DFT results

compound	space group	system	theory	result	experiment
sphalerite-type CdTe	-	(001) biaxial strain, ε = +1%	SCAN	hole effective mass m_h* harmonically averaged over directions 0.178 m_e; strain-induced change in total energy 1.184 meV/atom; average in-plane normal stress (+ tensile, − compressive) 0.384 GPa	unstrained CdTe (F-43m): hole mass = 0.72 mₑ (of the heavy hole)
CaCuBeSi2	I-4m2	-	r2SCAN+rVV10	ρ 3.64 g/cm^3; energy above the lowest-energy combination of other phases 10 meV/atom; cohesive energy per atom 4.35 eV per atom; DOS at E_F 0.19 per eV per atom	-
Cs2KScCl6	R3	-	r2SCAN+rVV10	centre of gravity of the occupied Cs p-orbital PDOS -5.93 eV	-
YNi2Zn	Pmma	-	r²SCAN	ρ 7.10 g/cm^3; cohesive energy per atom 4.13 eV per atom; DOS at E_F 0.70 per eV per atom	-
cubic CdO2	Pa-3	carriers: electrons	PBEsol, with the gap widened to HSE06's	high-frequency dielectric constant with the band gap corrected to the HSE06 value 3.8; static dielectric constant with the band gap corrected to the HSE06 value 9.4	-
ZrRhBi	F-43m	-	HSE	computed bandgap 1.34 eV	-
PdSeS	P212121	-	HSE	computed bandgap 0.81 eV	PdSeS (PdS2 type): band gap = 0.65 eV
spinel MgGa2O4	Fd-3m	-	r²SCAN	effective mass of electrons 0.31 m_e	-
Pd	Fm-3m	-	LDA	density of electronic states g(E) within roughly 0.2 eV on either side of the Fermi level 2.094 states/eV per atom; average v_F 3.002 10⁵ m/s	-
Ti2CoCuSb2	R3m	-	GGA-PBEsol	unit-cell edge length a 4.179 angstrom; c 20.41 angstrom; ρ 7.452 g/cm^3; average nearest-neighbor distance 2.513 angstrom; shortest interatomic distance 2.452 angstrom	-
LuTe	P63/mmc	-	r2SCAN+rVV10	flat-surface solar absorptance 44 %; Q_LSP (−ε′/ε″) at 532 nm 0.34; reflectivity R(λ = 532 nm) 39 %; light transmittance τ_v of a layer of thickness 10 nm under daylight illumination 57 %	-
CsCdI3	Pnma	-	r²SCAN	magnetic moment per atom 0.00 Bohr magnetons per atom	-
antifluorite Na2Se	Fm-3m	+1% biaxial strain in the (111) plane	GW (G0W0@PBE)	computed bandgap 3.48 eV	-
HfPdPb	F-43m	at the lattice parameters of HfPdSn	HSE	computed lowest direct band-gap energy E_dir 1.732 eV	-
Pr2Pd6B	Fm-3m	-	r2SCAN+rVV10	volume 17.0 Å³/atom	-
Cu4Zn3Ga	Im-3m	-	r²SCAN	heat of formation -0.10 eV per atom	-
Ti6H	P-31m	-	r²SCAN	volume 15.1 Å³/atom	-
wurtzite AlN	-	-	revTPSS	volume 10.5 Å³/atom	volume = 10.43 Å³/atom (diffraction)
CaMn4O8	Pmmn	-	r2SCAN+U	ρ 3.93 g/cm^3; energy above the lowest-energy combination of other phases 92 meV/atom	-
Na4Co5S10	C2/m	-	r²SCAN	magnetic moment per atom 0.05 Bohr magnetons per atom	-
Al8Ga27In1N36 doped with mercury	-	-	HSE06 configuration-coordinate curves (equal parabolas), with PBE+U band edges corrected to HSE06	hole capture barrier 0.776 eV	-
K2MnBr2F4	C2/m	-	r2SCAN+U	heat of formation -2.36 eV per atom	-
GaBAs2	P-4m2	-	LDA	volume 17.5 Å³/atom	-
SnGeO4	Cmmm	(010) surface, 9.8 Å thick film	LDA	computed lowest direct band-gap energy E_dir 0.973 eV	-